Simulation summary

monoclinic CuNbRuTa (space group P2/m, No. 10)
functional: MACE-MPA-0 (machine-learned potential)
lowest optical phonon frequency at Γ (imaginary shown as negative): 77.96 cm-1

orthorhombic GdS3Sc (space group Pnma, No. 62)
functional: r2SCAN and PBEsol
high-frequency relative permittivity: 8.78
ε_ion: 13.5
index of refraction: 2.96
birefringence: 0.103
electronic zero-frequency reflectivity R(0): 0.245
electronic polarisability: 18.6 Å³ per formula unit

a-La2Si2O7, Cl atom occupying an O site (Cl(O)), mean across sites, Fermi energy at the valence band edge, with molecular Cl2 and molecular O2 as reference states
functional: HSE06
remark: this method failed its lab check; a learned potential made the glass
defect formation enthalpy in charge state +1: -0.94 eV

hexagonal AuCaSb (space group P6_3/mmc, No. 194), electron carriers
functional: r2SCAN + spin-orbit coupling
remark: The undoped crystal's own electrons and holes change the coefficient by 10 μV/K or more up to 10²⁰ per cm³ at 300 K, up to 10²⁰ at 600 K and up to 10²¹ at 900 K, and the second set's often at heavier doping and lower temperature too. Those values, of which some even have their sign reversed, hang on the overlap, and on giving electrons and holes the same relaxation time. r2SCAN can close a real gap
Seebeck coefficient at 600 K and a carrier concentration of 1e+19 cm⁻³: 1 μV K⁻¹
Seebeck coefficient at 600 K and a carrier concentration of 1e+20 cm⁻³: -40 μV K⁻¹
Seebeck coefficient at 600 K and a carrier concentration of 1e+21 cm⁻³: -81 μV K⁻¹

monoclinic CoCrIr (space group P2_1/m, No. 11)
functional: MACE-MPA-0 (machine-learned potential)
bulk modulus: 248 GPa

Mn3Zr3S8 (space group R-3m)
functional: r2SCAN
net spin moment: 0.27 Bohr magnetons per atom

Ta3VW2 (space group P4/mmm)
functional: r2SCAN
density of states at the Fermi energy: 0.92 per eV per atom

(301) tetragonal Ti7W8 surface (space group P4_2/mnm, No. 136)
functional: r2SCAN
WF: 3.86 eV

orthorhombic RhSiTi (space group Pnma, No. 62)
functional: r2SCAN
SC gap: 0.96 meV
relative spread of SC gap values: 33 %
London magnetic penetration depth: 95 nm
SC coherence length (ξ): 28 nm
γ (with electron-phonon mass enhancement): 9.9 mJ/(K² mol of formula units)
spin-summed density of states at the Fermi energy: 0.82 per eV per atom

triclinic GeS6SiTl4 (space group P1, No. 1)
functional: r2SCAN+rVV10
effective mass of holes at 9° to the a-axis: 0.56 m_e
hole effective mass at 20 degrees from the direction perpendicular to the ab plane: 0.97 m_e
effective mass of holes at 11° to the ac-plane normal: 3.6 m_e

Cs2CuPuBr6 (space group C2/m)
functional: r2SCAN+U
energy above the convex hull: 16 meV/atom
ρ: 4.83 g/cm3

orthorhombic CuHfS5Sn2 (space group Cmc2_1, No. 36)
functional: r2SCAN
E_form: -0.82 eV per atom

rhombohedral Li3O8PdSc3 (space group R-3m, No. 166)
functional: r2SCAN
CBM effective mass: 0.98 m_e

tetragonal ordered Mg0.25Cd0.75S (space group I-42m, No. 121)
functional: HSEsol
cell volume per atom: 24.0 Å^3/atom

rhombohedral AgPt8Y3 (space group R3m, No. 160)
functional: r2SCAN
cell volume per atom: 18.3 Å^3/atom

tetragonal As2CaCs2Yb (space group P-4m2, No. 115)
functional: r2SCAN+rVV10
ε2^inter(3 eV): 6.2
ε2^inter(5 eV): 4.9

a-Sn21.7In13.9O64.3
functional: r2SCAN+rVV10
remark: a learned potential made the glass
mass density: 6.76 g/cm3

Ni3Sn-type InNi3
functional: r2SCAN + spin-orbit coupling
Ni orbital magnetic moment (spin quantization axis along [210]): 0.028 μB

trigonal Ca2In2S5 (space group P-3m1, No. 164)
functional: HSE06
computed VBM–CBM gap: 1.66 eV

tetragonal BaGe2IrRu (space group I-4m2, No. 119)
functional: r2SCAN
ε2^inter(3 eV): 11
ε2^inter(5 eV): 5.6

ilmenite-type O3TiZn (space group R-3, No. 148)
functional: r2SCAN shifted to the HSE06 gap
direct optical absorption onset E_onset at 1 μm⁻¹: 4.88 eV
computed E_onset − Eg: 0.11 eV
direct optical absorption onset E_onset at 10 μm⁻¹: 5.08 eV
α_dir(589 nm): 0.00 per μm
limiting efficiency of a 0.5-micrometre-thick solar cell based on the direct absorption spectrum: 0.0 %

NdFeRu (space group Imma), (211) surface
functional: r2SCAN
surface energy: 1.50 J m-2

rhombohedral PdCoO2(01-15)/rhombohedral Bi2Se3(0001) stack
functional: r2SCAN+rVV10
remark: this method failed a lab check: work of separation
work of separation per unit area: 1.33 J m-2

rocksalt NY, valence-band holes
functional: HSE06 + spin-orbit coupling
maximum power factor per unit relaxation time (PF/τ) at 300 K: 11 ×10¹⁰ W/(m K² s)
maximum power factor per unit relaxation time (PF/τ) at 600 K: 36 ×10¹⁰ W/(m K² s)
maximum power factor per unit relaxation time (PF/τ) at 900 K: 84 ×10¹⁰ W/(m K² s)

monoclinic Al4Li9 (space group C2/m, No. 12)
functional: r2SCAN
dNN(Al–Al): 2.68 Å
dNN(Li–Li): 2.68 Å
first-neighbor distance r(Li–Al): 2.71 Å

InGa2AlSe6 (space group C2/c)
functional: r2SCAN+rVV10
electric field gradient Vzz at In: -7.57 ×10²¹ V/m²
indium electric field gradient (EFG) asymmetry parameter: 0.01
magnitude of e²qQ/h at the In site: 141 MHz
frequency of the uppermost In NQR line: 23.6 MHz
electric field gradient Vzz at Ga: 2.46 ×10²¹ V/m²
gallium electric field gradient (EFG) asymmetry parameter: 0.93

tetragonal Ca2HfO4 (space group P4_122, No. 91)
functional: a hybrid's calculation of manganese's light (HSE06 ΔSCF on r2SCAN+U's structure, scaled to measurement)
Eem(Mn²⁺): 1.95 eV

orthorhombic IrNi3Y3 (space group Cmcm, No. 63)
functional: r2SCAN
hyperbolic window width: 0.00 eV
average interband contribution to Im(ε) in the 800–2500 nm range: 41

MgZnSe2 (space group Cm), N on Se's site, site 2a at 0.44 0 0.8
functional: r2SCAN+rVV10 with HSE06 band edges
remark: further charges may be stable
trap level Et − Ev (0/-): 0.50 eV
trap depth Ec − Et (0/-): 2.50 eV

rhombohedral O6Sb2SnSr (space group R3, No. 146), at a pressure of 4 GPa
functional: r2SCAN
lowest optical phonon frequency at Γ (imaginary shown as negative): 93.93 cm-1
ε∞ (isotropic average): 4.718
static refractive index n(0) averaged over directions: 2.172
linear birefringence (e-ray index minus o-ray index): -0.129

CaLaRh4Sn2 (space group P-6m2)
functional: r2SCAN
bulk modulus: 72 GPa

hexagonal C2Nb4SiSn (space group P-6m2, No. 187)
functional: HSE06
remark: doubtful: it includes the strain energy of another functional's geometry
E_form: -0.61 eV per atom